Simulation summary

According to r2SCAN, RhFeZr<sub>2</sub> (space group Fm-3m, No. 225) has a net magnetic moment μ of 0.27 μB per atom. According to r2SCAN+SOC, Ga<sub>2</sub>Ir<sub>4</sub>VMg (space group P4/mmm, No. 123) has a net magnetic moment μ of 0.14 μB per atom. At the rev-vdW-DF2 level, CoAg<sub>2</sub>GeSe<sub>4</sub> (space group Pmn2<sub>1</sub>, No. 31) (moments alternating up-down-up-down) shows a net magnetic moment μ of 0.00 μB per atom. At the r2SCAN level, In<sub>8</sub>MoP<sub>7</sub>F<sub>48</sub> (space group P-1, No. 2) (remark: the magnetic order is undecided) shows a net magnetic moment μ of 0.02 μB per atom. At the BEEF-vdW level, VSe<sub>2</sub> (space group R3m, No. 160) shows a net magnetic moment μ of 0.33 μB per atom. According to r2SCAN+U, CrCaO<sub>2</sub>Br (space group C2/m, No. 12) has a net magnetic moment μ of 0.00 μB per atom. According to r2SCAN, ZnFe<sub>4</sub>TiSi<sub>2</sub> (space group P4/mmm, No. 123) (remark: the magnetic order is undecided) has a net magnetic moment μ of 0.13 μB per atom. According to r2SCAN, GaFeV<sub>2</sub> (space group F-43m, No. 216) has a net magnetic moment μ of 0.74 μB per atom. According to r2SCAN, ZnCdK<sub>2</sub>F<sub>6</sub> (space group Fm-3m, No. 225) has a net magnetic moment μ of 0.00 μB per atom. At the r2SCAN+U+rVV10 level, WSe<sub>6</sub>ICl<sub>6</sub> (space group P-1, No. 2) shows a net magnetic moment μ of 0.07 μB per atom. At the r2SCAN+rVV10 level, AlCd<sub>2</sub>LiTe<sub>4</sub> (space group I-42m, No. 121) shows a net magnetic moment μ of 0.00 μB per atom. At the r2SCAN+U level, FeCoYO<sub>5</sub> (space group P2<sub>1</sub>/c, No. 14) shows a net magnetic moment μ of 0.00 μB per atom. At the r2SCAN+rVV10 level, Ca3Au2Bi2 (space group Cmmm) shows a net magnetic moment μ of 0.00 μB per atom. According to r2SCAN+rVV10, ThCe<sub>2</sub>Rb<sub>3</sub>S<sub>6</sub> (space group C2/m, No. 12) has a net magnetic moment μ of 0.00 μB per atom. At the r2SCAN+rVV10 level, Mn2As2Se5 (space group P-1) shows a net magnetic moment μ of 0.00 μB per atom. According to PBEsol, Mn<sub>2</sub>CoFe<sub>3</sub> (space group P4/mmm, No. 123) (remark: doubtful) has a net magnetic moment μ of 0.46 μB per atom. At the WC level, Nb<sub>3</sub>Ti<sub>2</sub>N<sub>5</sub> (space group P-6m2, No. 187) shows a net magnetic moment μ of 0.00 μB per atom. According to r2SCAN, MnMoN2 (space group P63/mmc) has a net magnetic moment μ of 0.00 μB per atom. According to r2SCAN, Sc2Ti2CBi2 (space group I4/mmm) has a net magnetic moment μ of 0.00 μB per atom. According to r2SCAN, Au<sub>5</sub>Cr (space group Cmmm, No. 65) (uniaxial strain ∥ [010]: -2.4%) has a net magnetic moment μ of 0.73 μB per atom. At the r2SCAN level, quaternary Heusler SnNiCoMn ((001)-plane biaxial strain: -1%) shows a net magnetic moment μ of 1.49 μB per atom. In experiments on unstrained SnNiCoMn (F-43m), the saturation moment per atom is 1.2 μB (5 K, magnetisation isotherm to 50 kOe). At the r2SCAN+U+rVV10 level, TiPbO<sub>2</sub> (space group Pca2<sub>1</sub>, No. 29) shows a net magnetic moment μ of 0.00 μB per atom. According to PBEsol, GaCoSc<sub>2</sub> (space group Fm-3m, No. 225) (remark: not the ground state) has a net magnetic moment μ of 0.05 μB per atom. According to r2SCAN+U+rVV10, Mn<sub>3</sub>Cs<sub>6</sub>Cl<sub>14</sub> (space group P3, No. 143) has a net magnetic moment μ of 0.57 μB per atom.